Simulation summary

hexagonal WMo₂Se₆ in P6̄m2, under biaxial strain of +1.5% in the (0001) plane | DD-r2SCANH | theoretical minimum vertical band gap 1.708 eV
monoclinic niobium oxynitride (NbON) in C2/m | HSE06 | theoretical direct gap Eg^dir 2.94 eV | theoretical band gap with SOC 2.84 eV [expt.: NbON (P21/c): band gap 2.1 eV (film), optical gap 2.1 eV (at an unstated temperature, on a film)]
Y3RuIn3Ge2 in P-62m, (10-10) surface, 18.8 Å film | r²SCAN | E_vac − EF 3.23 eV
monoclinic ScCuSSe in C2/m | PET-OMAD-S (machine-learned potential) | modulus of rigidity (Hill average) 33.70 GPa | polycrystalline Young's modulus (Hill) 86.76 GPa | isotropic Poisson ratio (VRH) 0.287 | polycrystalline longitudinal elastic wave velocity vl 4.835 km/s | speed of sound (shear waves, polycrystal) 2.641 km/s | Debye temperature ΘD from the average sound velocity 329.4 K
tetragonal SrMgZnAl₂ in I4̄m2, at the lattice parameters of SrMgZnGa₂ | r²SCAN | phonon resistivity ρph perpendicular to c at T = 300 K 14.15 uOhm cm | c-axis electron-phonon resistivity at 300 K 10.47 uOhm cm | electron-phonon coupling constant λ 0.330 | electronic mean free path ℓ at 300 K 11.45 nm
cubic Li₂CdF₆ in Fm3̄m | PBEsol | ΔEf -1.62 eV/atom
TiPt2 in I4/mmm | PBEsol | lowest zone-center optical phonon frequency (negative if imaginary) 91.53 cm^-1
AgInS₂(110) on CdSnP₂(110) | r2SCAN+rVV10 | ideal work of adhesion 1.38 J/m2 | d_min across the interface 2.44 Å | interfacial dipole step Δ_dip 0.30 eV
rhombohedral CaLa₃Y₃Se₈ in R3̄m | r2SCAN+rVV10 | Ca 3d partial density of states at the Fermi level per eV per Ca atom 0.074 | La 5d partial density of states at the Fermi level per eV per La atom 0.53 | La 4f partial density of states at the Fermi level per eV per La atom 0.14 | Y 4d partial density of states at the Fermi level per eV per Y atom 0.45 | Se 4p partial density of states at the Fermi level per eV per Se atom 0.042
InVO4 in I41/a | HSE06 | theoretical E_gap 3.15 eV
orthorhombic GdY₇O₁₂ in I2₁2₁2₁ | r2SCAN and HSE06 | band center of the strongest IR absorption 358 cm^-1 | integrated intensity of the strongest infrared absorption band 2101 km/mol | total infrared absorption intensity 16782 km/mol | max. polar LO freq. 628 cm^-1
monoclinic ordered BaGeAs₀.₅P₁.₅ in C2, +1.6% strain along the [001] axis, no transverse cell relaxation | HSE06 | theoretical E_gap 1.05 eV
orthorhombic Sc₇Ni₂Te₂ in Imm2 | PBEsol | cell volume per atom 20.8 Å³/atom
monoclinic mercurous nitrite (HgNO₂) in P2₁/c | r2SCAN+rVV10 | E_hull 147 meV/atom | atomisation energy per atom 3.04 eV/atom | theoretical density 6.38 g/cm^3 | energy of formation including the spin-orbit interaction -0.227 eV/atom
tetragonal FeCo₂Al₃ in P4/mmm | r²SCAN (remark: metallic, and in good metals electrons carry most of the heat) | Pugh's ratio B/G 1.38 | longitudinal sound velocity 7.23 km/s | sound velocity vT (shear mode) 4.39 km/s | average elastic wave velocity vm 4.85 km/s | θD 635 K | glass limit of κ_lat 1.7 W m-1 K-1
FrRbAg2Po2 in P-3m1 | HSE06 | theoretical E_gap 0.43 eV